Reported measurements

[measured] Al0.51Ga0.49N (P63mc, photoluminescence peak): band gap = 4.45 eV